DFT results

Crystal  Space group  Case  experiment  Theory  Remark  Calculated band gap [eV]
Tl2PtAs2S6  P-3, no. 147  -  -  HSE06  -  1.52
BaPb2WO6  R3  -  -  r2SCANh  -  3.46
BaMg2Se2S  Cmc21, no. 36  -  -  r²SCAN  -  3.16
hexagonal Sb2Te  -  -  -  r²SCAN  -  0.00
2H-CuAlO2  P63/mmc, no. 194  -  -  PBEsol  -  1.96
WSeTe  -  sheet, +0.5% uniaxial strain along a shortest lattice vector  -  HSE06@PBE  -  1.86
BaAlGeH  P3m1, no. 156  at 8 GPa  -  PBEsol  -  0.58
AgBiTi2O6  R3  -  -  HSE06  -  3.80
BaPb2P2  P63/mmc, no. 194  -  -  HSE06  -  0.48
AlB2P2As  I-4m2, no. 119  +1% uniaxial strain along [001]  -  GW (G0W0@PBE)  -  1.13
TaP  I41md, no. 109  -  band gap = 0 eV (metallic, no gap)  r²SCAN  -  0.00
InAlNSb  R3m  on the lattice of InGaNSb  -  PBE+D3(BJ)  -  0.00
K2PbCl6  Fm-3m, no. 225  -  -  HSE06  -  2.22
Bi2ZnTiO6  R3  -  -  HSE06  -  4.09
(HF)2(NOF3)  Pm, no. 6  -  -  optB86b-vdW  -  5.02
LiGaGe  P63mc, no. 186  -  -  HSE06  -  0.08
xenotime-type ScAsO4  -  -  -  HSE06  -  6.00
antifluorite Ir2P  -  -  -  r²SCAN  -  0.00
zinc-blende ZnTe  -  at 0.5 GPa  ZnTe (zincblende, F-43m) at ambient pressure: band gap = 2.3 eV  HSE06@PBE  -  2.25
Cs3SbTe3  R3m, no. 160  -  -  DD-RSH-CAM with spin-orbit coupling  -  2.36
Li4Zn4AsP3  P-43m, no. 215  -  -  HSE06  -  1.60
Ag2BaSiS4  I-42m, no. 121  -  band gap = 2.32 eV (powder, diffuse reflectance)  HSE06  -  2.02
HfTiVN3  P3m1, no. 156  +0.8% biaxial strain in the (11-20) plane  -  PBEsol  doubtful  0.00
NaLi2AlF6  Iba2, no. 45  -  -  PBE0  -  10.36
SnTaSe2  P-6m2, no. 187  -  -  PBE  -  0.00
fluorite-type SrCl2  Fm-3m  -  band gap = 7.5 eV (Cl K and L2)  GW (G0W0@PBEsol)  -  7.67
LaAlO3  P3m1, no. 156  -  LaAlO3 (phase not stated): band gap = 5.8 eV  PBEsol  -  1.93
Ca2AsI  R-3m, no. 166  -  -  LDA  -  1.34
SrBi2O6  P-31m, no. 162  -  optical gap = 2.0 eV (diffuse reflectance)  DD-r2SCANH with spin-orbit coupling  -  3.76
ZrBeSi  P63/mmc, no. 194  -0.75% biaxial strain in the (10-10) plane  -  HSE06  -  0.00
Cs2TlNbTe4  I-42d, no. 122  -  -  HSE06  -  2.28
Ta3I7  C2/m, no. 12  -  -  HSE06  -  1.33